formula & symmetry & case & theory & V/N [Å3/atom] & observed \\
\hline
Ag1 Mg1 Zn2 & No. 139 & - & HSE06 & 16.6 & - \\
A15 Nb3Al & - & - & AM05 & 17.0 & - \\
Cr3 N4 Nb4 W1 & No. 38 & - & r2SCAN & 11.5 & - \\
C3H7O5P & No. 14 & - & r²SCAN+rVV10 & 8.9 & volume = 9.56 Å³/atom (296 K, diffraction) \\
La6CoRu2Au & R3 & - & r2SCAN & 29.4 & - \\
Bi2 In2 Sc5 & No. 64 & - & r²SCAN+rVV10 & 24.6 & - \\
CsKLi2Te2 & P-3m1 & - & vdW-DF & 35.0 & - \\
Ba2 Be1 O5 Sr2 & No. 19 & - & r2SCAN & 17.5 & - \\
Au1 Cu4 & No. 139 & - & PET-MAD-S 1.6 (machine-learned potential) & 12.7 & - \\
Pb1 Sr4 Tl3 & No. 139 & - & r2SCAN & 34.0 & - \\
Ti3Se4 & P63/m & - & r2SCAN & 21.8 & - \\
Ba1 O1 Ti1 & No. 3 & - & r2SCAN & 30.2 & - \\
In1.792Sc0.208O3 & Ia-3 & random alloy & r2SCAN & 13.0 & - \\
Au1 Pt2 Sc1 & No. 139 & - & r2SCAN & 16.5 & - \\
Ca1 O4 W1 & No. 88 & - & PET-OMAD-S (machine-learned potential) & 12.8 & volume = 13.03 Å³/atom (diffraction) \\
CaLaPH2 & Cmcm & - & r2SCAN & 17.8 & - \\
SrNi7Al8 & R-3m & - & r2SCAN & 14.2 & - \\
FeSi-type OsSi & - & - & SCAN & 13.2 & volume = 13.22 Å³/atom (diffraction) \\
SnH6C2P2O6 & No. 159 & - & r²SCAN+rVV10 & 12.1 & - \\
N1 Pd1 Ti3 & No. 63 & - & r2SCAN & 13.7 & - \\
As1 In1 & No. 58 & - & r²SCAN+rVV10 & 28.1 & As1 In1 (F-43m): volume = 27.79 Å³/atom (diffraction) \\
Ca2 Nb1 O6 Ru1 & No. 11 & - & r2SCAN & 11.8 & - \\
Hg1 K2 S1 Se3 Si1 & No. 8 & - & r2SCAN & 28.5 & - \\
Co1 H12 Ir1 Y2 & No. 166 & - & r2SCAN & 7.8 & - \\